We ran SCAN0 on Sn2MgI6 (C2/m) and found that its theoretical bandgap is 3.50 eV. When PtPdNd2O5 (P42/m) is calculated with an optimally tuned hybrid (remark: 4f levels left out), the theoretical bandgap is 2.96 eV. When FeB-type HfSi (Pnma) (+1.5% biaxial strain in the (100) plane) is calculated with HSE12s, the theoretical bandgap is 0.00 eV. We ran HSE06 on Ga3SiCP2N (Pm) and found that its theoretical bandgap is 1.27 eV. When AgMg2(PO4)2 (I4cm) is calculated with HSE06, the theoretical bandgap is 2.36 eV. As measured, V3Ge (Pm-3n) has a band gap of 0 eV (a metal, no gap). We ran optB86b-vdW on A15 V3Ge (Pm-3n) and found that its theoretical bandgap is 0.00 eV. We ran HSE06 on NaSnF2Br (P21/m) and found that its theoretical bandgap is 4.12 eV. We ran HSE06 on ScCoKF6 (P312) and found that its theoretical bandgap is 5.22 eV. We ran HSE06 on AuLi4NaO4 (C2/m) and found that its theoretical bandgap is 3.42 eV. We ran HSE06 on Re2SeS3 (P-1) and found that its theoretical bandgap is 1.64 eV. When SrRuO3 (Pnma) is measured, the band gap is 0 eV (a metal, no gap). We ran HSE06 on cubic SrRuO3 (Pm-3m) (remark: doubtful: the run may have ended in a false, metastable or unconverged electronic or spin state) and found that its theoretical bandgap is 0.00 eV. We ran HSE06 on Nb3W2Mo2 (Fmmm) and found that its theoretical bandgap is 0.00 eV. We ran r2SCAN on BaCa3Pd8 (P3m1) and found that its theoretical bandgap is 0.00 eV. We ran HSE06 on Li2GeS3 (Cmc21) and found that its theoretical bandgap is 3.51 eV. When GaZn11La (C2/m) is calculated with r2SCAN, the theoretical bandgap is 0.00 eV. When Bi7Sn2In12 (P-6) is calculated with r²SCAN+rVV10, the theoretical bandgap is 0.00 eV. When ZnFe2(AsO4)2(OH)2 (P21/c) is calculated with r²SCAN+U, the theoretical bandgap is 2.96 eV. We ran PBEsol on Co5Ta3 (Cmmm) (-2.4% axial strain in the [010] direction) and found that its theoretical bandgap is 0.00 eV. We ran HSE06 on Cu2SnGeP4 (I-4) and found that its theoretical bandgap is 0.00 eV. We ran r²SCAN-L on Nb2Tl (I4/mmm) and found that its theoretical bandgap is 0.00 eV. We ran vdW-DF3-opt1 on TiFeTe (F-43m) and found that its theoretical bandgap is 0.98 eV. When LiGe3SbTe5 (R3m) is calculated with HSE06, the theoretical bandgap is 1.02 eV. When PbS0.5Se0.5 (alloy, Fm-3m) is measured, the band gap is 0.33 eV (300 K). We ran HSEsol on Pb2SeS (P-4m2) and found that its theoretical bandgap is 0.74 eV. We ran HSE06+D3 on Ba2IBr3 (P-4m2) and found that its theoretical bandgap is 5.21 eV. We ran HSE06 on Sc5SbTe4 (I4/m) and found that its theoretical bandgap is 0.00 eV. When RhMnCs2S4 (C2/c) is calculated with r²SCAN+rVV10, the theoretical bandgap is 0.20 eV. When WZnO4 (P-43m) is calculated with HSE06, the theoretical bandgap is 6.01 eV. We ran HSE06 on MgCl2·2H2O (C2/m) and found that its theoretical bandgap is 6.96 eV. When C4Cl4S3 (P-1) is calculated with HSE06+D3(BJ), the theoretical bandgap is 3.04 eV. When LuPt (Cmcm) (on the lattice of YPt) is calculated with r2SCAN, the theoretical bandgap is 0.00 eV. When Ag2Ba2S2Se (C2/m) is calculated with DD-RSH-CAM+SOC, the theoretical bandgap is 2.36 eV. We ran rev-vdW-DF2 on HfSnS3Te (P3m1) (same cell size and shape as SnPtS3Te) and found that its theoretical bandgap is 0.00 eV.